formula, symmetry, system, experiment, functional, remark, result
clinopyroxene MgGeO3, -, "point defect B_{Ge}, doped with 25% boron", -, PBEsol+D3(BJ), -, net spin magnetization integrated over the cell 1 Bohr magnetons; largest on-site spin moment 0.417 Bohr magnetons
Y3SnB, Pm-3m, -, -, r2SCAN, -, real part ε1 of the complex permittivity for 633 nm light 6.6; ε″(633 nm) 17
La2Ti2O7, Cmc21, -, -, r2SCAN, -, largest electro-optic tensor element rij 21.6 pm/V; largest EO figure of merit n³r 260 pm/V; maximum n³r/ε with ε along the applied field 4.86 pm/V
BaSr2AlO4F, I4/mcm, point defect Ni_{Al}, -, r2SCAN with HSE06 band edges, -, "spectral width of the emission at room temperature (e⁻ capture, initial q = 0) 0.68 eV"
HgCl2, Pnma, -, formation enthalpy -224.3 kJ/mol (298.15 K), RPBE, it relaxed far from the starting structure, ΔHf -0.61 eV atom⁻¹
Ba2MgAu6Al, R-3m, -, -, r2SCAN, -, C_abs/V of a small sphere in water (400–700 nm) 25 μm²/μm³; C_abs/V of a small sphere in water (700–1350 nm) 5.5 μm²/μm³
Y3Mg3RhAl2, P-62m, -, -, r2SCAN, -, reflectance (λ = 450 nm) 45 %; reflectance (λ = 550 nm) 66 %; reflectance (λ = 633 nm) 62 %; reflectance (λ = 650 nm) 62 %
(010)-oriented MgAgInSe3 surface, Cm, 4.2 Å thick layer, -, HSE12s, -, theoretical energy band gap 2.79 eV
MgCuAs, I4_1md, -, -, MACE-MPA-0 (machine-learned potential), without LO-TO splitting, ω_max(Γ) 253 cm-1
HfTiS4, C2/c, -, -, r2SCAN+rVV10, -, lowest zone-center optical phonon frequency (negative if imaginary) 58.51 cm-1
RbF, Fm-3m, on the lattice of CsF, unstrained RbF (Fm-3m): static permittivity 6.48 (293 K), PBEsol, -, static relative permittivity 18.1
Cs2BiGaBr6, I4/m, -, -, r2SCAN+rVV10, -, absolute value of eQV_zz/h at the bismuth nucleus 3.98 MHz; highest Bi NQR frequency 0.663 MHz; gallium electric field gradient (Vzz) 0.21 ×10²¹ V/m²; asymmetry parameter of the electric field gradient at Ga 0.00; absolute value of eQV_zz/h at the gallium nucleus 0.868 MHz; highest Ga NQR frequency 0.434 MHz